DFT results

rhombohedral Ca2Pd2O5 (space group #166) by r²SCAN => mean atomic volume 14 A^3/atom
NbSn2S6 (space group R-3) by r²SCAN+D3(BJ) => mean atomic volume 23 A^3/atom
zincblende zinc(II) sulfide (space group #216) by HSE06+D3 => mean atomic volume 19 A^3/atom [measured: volume 20.51 Å³/atom (diffraction)]
hexagonal CoWAs2 (space group #194) by GGA-PBEsol => mean atomic volume 15 A^3/atom
Ba2AgAs (space group Fm-3m) by r²SCAN+rVV10 => mean atomic volume 32 A^3/atom
Pb2In2O5 (space group P4/mmm) by GGA-PBEsol => mean atomic volume 15 A^3/atom
orthorhombic LiHf2N3 (space group #71) by r²SCAN => mean atomic volume 11 A^3/atom
monoclinic PmPuBr5 (space group #11) by r²SCAN+rVV10 => mean atomic volume 31 A^3/atom
orthorhombic CeErSe3 (space group #63) by r²SCAN+rVV10 => mean atomic volume 26 A^3/atom
Rh5Zn (space group P4/mmm) by rVV10 => mean atomic volume 14 A^3/atom
rhombohedral Fe4AlGeO8 (space group #146) by r²SCAN => mean atomic volume 10 A^3/atom
triclinic BaSr2Ge3O9 (space group #2) by r²SCAN => mean atomic volume 15 A^3/atom
hexagonal Sc3RuIr2Ga3 (space group #189) by r²SCAN => mean atomic volume 17 A^3/atom
cubic La6In2C (space group #225), at 3 GPa by r²SCAN => mean atomic volume 29 A^3/atom
tetragonal CsRbGeCl4 (space group #107) by DFT-LDA => mean atomic volume 30 A^3/atom
tetragonal HfZr4N5 (space group #139), (001) plane strained biaxially by -2.4% by GGA-PBEsol => mean atomic volume 11 A^3/atom